Computed values

We ran PBEsol on orthorhombic AgHgSI (Pmma, No. 51) (remark: doubtful: it relaxed to a cell whose proportions differ from the given one's by over 8%) and found that its directional harmonic mean hole mass ⟨1/mh*⟩⁻¹ is 1.127 m_0.
We ran CAM-B3LYP on θ-Al2O3 (C2/m) (+2% biaxial strain in the (001) plane, other dimensions held) and found that its theoretical lowest direct bandgap is 9.845 eV. In experiments on unstrained Al2O3 (α (sapphire), R-3c), the band gap is 8.8 eV.
When rhombohedral Tl4Ra3O9 (R32, No. 155) is calculated with HSE06, the theoretical minimum direct band gap is 0.58 eV, the theoretical fundamental gap including spin–orbit effects is 0.55 eV and the theoretical smallest direct gap including spin–orbit coupling (SOC) is 0.55 eV.
We ran r2SCAN on monoclinic KLiYF5 (P21/c, No. 14) and found that its electron band mass is 0.68 m_0.
We ran MACE-MPA-0 (machine-learned potential) on rhombohedral SrNiSi2 (R-3m, No. 166) and found that its lowest Γ-point phonon frequency excluding acoustic modes (imaginary reported as negative) is 123.7 cm⁻¹.
When rhombohedral Ag6NbF12 (R-3, No. 148) is calculated with r2SCAN (remark: metallic, and in good metals electrons carry most of the heat), the ratio of bulk to shear moduli (K/G) is 9.47, the longitudinal wave speed cL is 3.07 km s⁻¹, the S-wave velocity VS is 0.93 km s⁻¹, the Debye sound velocity vD is 1.06 km s⁻¹, the Debye temperature θD is 126 K and the theoretical minimum κL is 0.44 W m⁻¹ K⁻¹.
When NiPtSi2 (P21/m) is calculated with PBEsol with spin–orbit coupling, the intrinsic resistivity at 300 K is 22.0 micro-ohm cm.
We ran r²SCAN+rVV10 on a random alloy of CdGe0.375Si0.625As2 (I-42d) and found that its avg. NN spacing (Ge–As) is 2.43 Å and its avg. NN spacing (Si–As) is 2.36 Å.
We ran r²SCAN+rVV10 on triclinic C10H2Cl4F3NO2 (P-1, No. 2) and found that its ΔE_hull is 145 meV per atom, its cohesive energy per atom is 5.10 eV atom⁻¹ and its density is 2.05 g cm⁻³.
We ran rev-vdW-DF2 on orthorhombic Th2Ru2Pb (Cmmm, No. 65) and found that its V/N is 23.8 Å³ per atom.
We ran HSE06 on Li3ErY2Te6 (C2/m) (remark: 4f levels left out) and found that its theoretical minimum direct band gap is 2.25 eV, its theoretical fundamental gap including spin–orbit effects is 1.31 eV and its theoretical smallest direct gap including spin–orbit coupling (SOC) is 2.13 eV.
When trigonal K3NaNp2O9 (P-3m1, No. 164) is calculated with HSE06, the theoretical Eg is 2.83 eV.
We ran LAK on Pd and found that its DOS within ~0.2 eV of EF is 2.348 states/eV per atom, its mean magnitude of the group velocity on the Fermi surface is 2.578 10⁵ m/s, its polarization-averaged intraband plasma energy is 6.527 eV and its direction-averaged resistivity scaling figure of merit (ρ0λ) is 5.218 10⁻¹⁶ Ω m². In the lab, Pd (Fm-3m) shows a plasma energy of 5.5 eV.
When tetragonal VMn2Ga (P4/mmm, No. 123) is calculated with r2SCAN (remark: doubtful), the net spin moment is 1.00 μB per atom. In the lab, VMn2Ga (L21, Fm-3m) shows a saturation moment per atom of 0.47 μB (at 4.2 or 5 K).
We ran r²SCAN and r²SCAN+rVV10 on monoclinic Sr2SiTe2Se2 (P21/m, No. 11) and found that its static relative permittivity is 19.1.
When RbLiCu2Cl4 (I222) is calculated with HSE06, the theoretical minimum direct band gap is 4.67 eV and the theoretical fundamental gap including spin–orbit effects is 3.72 eV.
When tetragonal Co2HfGa (P4/mmm, No. 123) (-3% (001) biaxial strain) is calculated with HSE06 (remark: without LO-TO splitting), the top zone-centre optical mode is 271 cm⁻¹.
When monoclinic CsK2TlI4 (P2/m, No. 10) is calculated with r²SCAN+rVV10, the V/N is 46.0 Å³ per atom.
We ran AM05 on tetragonal Hf4Mn2Ir4NiPtAl4 (I-42m, No. 121) and found that its theoretical Eg is 0.00 eV.
We ran r²SCAN+rVV10 on Rb2ZnP2Se6 (P-1) (remark: without LO-TO splitting) and found that its top zone-centre optical mode is 507 cm⁻¹.
We ran r2SCAN on cubic Ca2CoPO6 (Fm-3m, No. 225) and found that its near-EF spin polarization is -100 % and its highest spin moment of any atom is 2.974 μB.
We ran r2SCAN on ScAgGa6 (Cmmm) and found that its interband ε2 at 3 eV is 15 and its interband ε2 at 5 eV is 4.8.
When cubic Ni6Ga2H (Fm-3m, No. 225) is calculated with r2SCAN, the magnetisation μ0M is 0.13 T and the spin polarization P at the Fermi energy is -75 %.
We ran r2SCAN on Rb2AgCaF6 (P4/mmm) and found that its theoretical Eg is 0.00 eV.
We ran r²SCAN with HSE06 band edges on the ZnO(000-1)–Zr2Si interface (remark: this method failed its lab check) and found that its n-type barrier height is -0.37 eV and its p-type barrier height is 2.87 eV.
We ran HSE06 on O-site N (N_O) in monoclinic Ca4Nb2O9 (P21/c, No. 14) (reduced coordinates (0.48, 0.21, 0.22), position 4e) (remark: further charges may be stable) and found that its (3+/2+) triple donor level above the valence band is 1.67 eV, its (3+/2+) triple donor level below the conduction band is 3.28 eV, its (2+/1+) double donor level above the valence band is 2.22 eV, its (2+/1+) double donor level below the conduction band is 2.73 eV, its (1+/1-) transition level above the valence band is 2.29 eV and its (1+/1-) transition level below the conduction band is 2.66 eV.
We ran r²SCAN+rVV10 on monoclinic CsThSe2F (P21/m, No. 11) and found that its theoretical smallest direct gap including spin–orbit coupling (SOC) is 2.87 eV.
We ran r²SCAN with spin–orbit coupling on RhAsS4 (C2/m) (remark: The undoped crystal's own electrons and holes change the coefficient by 10 μV/K or more up to 10¹⁹ per cm³ at 900 K, and the second set's often at heavier doping and lower temperature too. Those values hang on the gap, and on giving electrons and holes the same relaxation time. r2SCAN usually makes a gap too narrow. HSE06 gives these bands a gap of 1.41 eV) and found that its Seebeck coefficient S of the undoped material at 600 K is -193 uV/K and its Seebeck coefficient S of the undoped material at 900 K is -18 uV/K.
When tetragonal VPd2Ag (P4/mmm, No. 123) is calculated with PBEsol, the stiffness matrix element C13 is 141.8 GPa, the stiffness matrix element C33 is 243.5 GPa, the stiffness matrix element C44 is 84.72 GPa, the Voigt-Reuss-Hill Poisson ratio ν_VRH is 0.332, the vL (polycrystal) is 5.034 km s⁻¹ and the transverse acoustic velocity vT in polycrystalline form is 2.524 km s⁻¹.
When orthorhombic FeCoSi (Pnma, No. 62) is calculated with PBEsol (remark: doubtful: the run may have ended in a false, metastable or unconverged electronic or spin state), the unit cell dimension a is 4.800 Å, the length of lattice vector b is 3.718 Å, the length of lattice vector c is 7.034 Å, the density is 7.559 g cm⁻³, the mean nearest-neighbour distance is 2.308 Å and the minimum first-shell distance around Si is 2.283 Å. As measured, it has a = 4.942, b = 3.776, c = 7.172 Å (powder, Guinier X-ray diffraction, on the paper's own axes).
When half-Heusler HoAuSn (at 300 kelvin) is calculated with r2SCAN, the lattice thermal conductivity κL is 7.1 W m⁻¹ K⁻¹, the κ_lat without phonon-isotope scattering is 7.2 W m⁻¹ K⁻¹, the polycrystalline lattice thermal conductivity (100 nm grain size) is 4.1 W m⁻¹ K⁻¹, the lattice thermal diffusivity is 4.4 mm²/s, the CV is 1.64 MJ/(m³ K) and the heat-capacity-weighted anharmonic linewidth (% of frequency) is 0.70.
We ran r²SCAN+U on tetragonal RaVSi2O7 (I4/mmm, No. 139) and found that its E_f is -3.06 eV atom⁻¹.